When Fe2BO4 (Fd-3m, cubic) is calculated with DFT (PBE), the ΔEf is -1.41 eV/atom.
We ran PBE+rVV10L on an atomically thin sheet of ordered W0.5Mo0.5S1.5Se0.5 (Cm, monoclinic) (2 layers) (remark: doubtful) and found that its E_vac − E_VBM is 5.66 eV.
We ran DFT (PBEsol) on Au3Cd (Pm-3m) and found that its electrical resistivity of a square nanowire 8 nm wide at 300 K is 16.6 μΩ cm.
We ran spin-polarised G0W0 from r2SCAN (with PBEsol+U's spin-orbit coupling added) on AgMnO2 (C2/m, monoclinic) (start: r²SCAN) and found that its r2SCAN+G0W0 band gap with SOC is 1.72 eV, its CBM spin splitting (G0W0+SOC, r²SCAN starting point) is 0.00 eV and its spin-orbit-corrected offset of the lowest empty d level above EC in single-shot GW starting from r2SCAN is 0.00 eV.
We ran HSE06@PBE on Ge2Si (I41/amd, tetragonal) (+2% biaxial strain in the (001) plane) (remark: doubtful: a single step from semilocal orbitals may not be sound here) and found that its theoretical minimum direct band gap is 0.566 eV.
When barium antimonate (P-31m, trigonal) is calculated with AM05, the mean atomic volume is 16.3 Å3/atom. Experimentally, it has a volume of 15.59 Å³/atom (294 K, diffraction).
When B2NP (P-6m2, hexagonal) is calculated with PBE+D3, the mean atomic volume is 12.6 Å3/atom.
When AuIn2 (Fm-3m) is calculated with WC, the density of states N(E) averaged over approximately EF ± 0.2 eV is 0.349 states/eV per atom and the mean Fermi velocity ⟨vF⟩ is 11.36 10⁵ m/s.
When TlNiCl3 (P63/mmc, hexagonal) is calculated with r2SCAN+rVV10, the mean atomic volume is 22.5 Å3/atom.
We ran HSE06 hybrid DFT on BaZn2N2 (I4/mcm) and found that its theoretical energy band gap is 1.66 eV.
We ran PBE+D3 on B2PSb (R3m, rhombohedral) (+3% uniaxial strain along [0001]) and found that its theoretical energy band gap is 0.18 eV.
When Cu3CoCrSe4 (P-42m) is calculated with r2SCAN meta-GGA, the ΔEf is -0.25 eV/atom.
We ran r2SCAN, from the Fermi surface on Mn3Pd3Ge2As (P-62m) and found that its mean intraband plasma frequency is 3.71 eV.
We ran r2SCAN meta-GGA on thorium oxyselenide (P4/nmm, tetragonal) and found that its ΔEf is -3.23 eV/atom.
We ran r2SCAN meta-GGA on BaCd2 (Imma, orthorhombic) and found that its net spin moment is 0.00 μB/atom.
When OsBeSi (P4/nmm, tetragonal) is calculated with r2SCAN meta-GGA, the net spin moment is 0.00 μB/atom.
We ran r2SCAN meta-GGA on Li11Be2N5 (R3m, rhombohedral) and found that its mean atomic volume is 9.1 Å3/atom.
When LaTi2Si2 (I4/mmm, tetragonal) is calculated with DFT (PBE), the site magnetic moment (max.) is 0.29 μ_B, the spontaneous magnetization is 0.10 T, the absolute spin polarisation at the Fermi level is 13 % and the E(lowest non-FM order) − E(FM) is 0.0 meV per magnetic atom.
When Cr2MnB3 (Cmcm) is calculated with r2SCAN meta-GGA, the theoretical energy band gap is 0.00 eV.
We ran DFT (PBEsol) on NaInO2 (R-3m) and found that its elastic stiffness coefficient c33 is 146.8 GPa, its elastic stiffness coefficient c44 is 44.13 GPa, its Poisson's ratio (Voigt–Reuss–Hill average) is 0.254, its vL (polycrystal) is 5.599 km s⁻¹, its vt (polycrystal) is 3.216 km s⁻¹ and its elastic Debye temperature θD is 459.3 K.
We ran rSCAN on fluorite-type tin dioxide and found that its theoretical energy band gap is 0.63 eV. Experiment gives SnO2 (phase not stated) a band gap of 3.6 eV (bulk, approximate).
We ran DFT (PBEsol) on LiAsCl6 (R-3, rhombohedral) and found that its G_VRH is 8.39 GPa, its aggregate Young's modulus Y (VRH) is 21.67 GPa, its elastic stiffness coefficient c11 is 26.07 GPa, its elastic stiffness coefficient c12 is 8.58 GPa and its elastic stiffness coefficient c13 is 12.57 GPa.
When Lu2MgTiO6 (C2/m, monoclinic) is calculated with r2SCAN meta-GGA, the mean atomic volume is 10.8 Å3/atom.
We ran DFT (PBEsol) on CsCl-type AuZn (remark: without LO-TO splitting) and found that its highest optical phonon frequency at Γ is 144 1/cm.